Na16Li4H2(CH3)(CN2)8(NH2) (P1) was studied in r2SCAN+rVV10, where its volume equals 11.9 Å³/atom.
When MnCsCl3 (R3m) is measured, the volume is 28.11 Å³/atom (diffraction). Within PET-OMat-S (machine-learned potential), MnCsCl3 (Pm-3m) is found to have a volume of 27.4 Å³/atom.
Within DFT-r2SCAN, ZnPdP2O7 (Imma) is found to have a volume of 11.0 Å³/atom.
Within MACE-MPA-0 (machine-learned potential), Nb2Zr2CB3 (Cmmm) is found to have a volume of 13.2 Å³/atom.
Within DFT-r2SCAN, SnPt2HfCa (I-4m2) is found to have a volume of 21.9 Å³/atom.
Within DFT-r2SCAN, GaPtMg2Sr (I4mm) is found to have a volume of 23.0 Å³/atom.
Al2BaC2 (Amm2) was studied in DFT-r2SCAN, where its volume equals 16.3 Å³/atom.
Within DFT-r2SCAN, Bi2SrSe4 (P21/m) (no spin) is found to have a volume of 31.7 Å³/atom.
When unstrained VRh3 (Pm-3m) is measured, the volume is 13.66 Å³/atom (diffraction). VRh3 (Pm-3m) (-0.75% uniaxial strain along [111]) was studied in DFT-PBEsol, where its volume equals 13.2 Å³/atom.
Within r2SCAN+rVV10, ThAsS (P4/nmm) is found to have a volume of 22.3 Å³/atom.
InGa4As3P2 (R3m) was studied in DFT-PBEsol, where its volume equals 22.7 Å³/atom.
Sn3Se4 (C2/m) was studied in DFT-PBEsol, where its volume equals 27.3 Å³/atom.
Within DFT-r2SCAN, Cu2SrO3 (Cmmm) is found to have a volume of 13.2 Å³/atom.
Within GFN1-xTB (tight binding), GaAl3P2As2 (Pmm2) (at 3 GPa) is found to have a volume of 21.0 Å³/atom.
Ce4C4Br3 (P-1) was studied in DFT-r2SCAN, where its volume equals 23.2 Å³/atom.
AlYSc2N4 (P4mm) was studied in DFT-HSE06, where its volume equals 11.7 Å³/atom.